[HSE06@PBE] trigonal GaAl2Li3O6(10-10) [P31m, #157], d_slab = 4.6 Å: calculated lowest direct bandgap = 3.899 eV
[PBE] alpha-cristobalite SiO2 [P43212], (001) surface, 7.0 Å film: calculated lowest direct bandgap = 3.527 eV; vs observed: bulk SiO2 (P42/mnm): optical gap 8.75 eV (single crystal, 290 K, optical absorption threshold)
[PBEsol] rhombohedral ZnBeSe2 [R3m, #160], +1.5% (0001) biaxial strain, out-of-plane dimension fixed: calculated lowest direct bandgap = 2.139 eV
[PBEsol] wurtzite ZnO [P6_3mc, #186], +0.75% (0001) biaxial strain: calculated lowest direct bandgap = 0.731 eV; vs observed: unstrained ZnO (P63mc): band gap 3.3 eV (298 K)
[GW (G₀W₀@PBE)] tetragonal YGaN2 [P-4m2, #115]: calculated lowest direct bandgap = 2.501 eV
[HSE06] orthorhombic ZnSiN2 [Pna2_1, #33], -3% [001] uniaxial strain: calculated lowest direct bandgap = 5.253 eV
[SCAN] orthorhombic NaIO2F2 [Cmcm, #63], +2.4% (010) biaxial strain: calculated lowest direct bandgap = 4.789 eV
[PBEsol] half-Heusler TiPtGe [F-43m], at 3 GPa: calculated lowest direct bandgap = 1.839 eV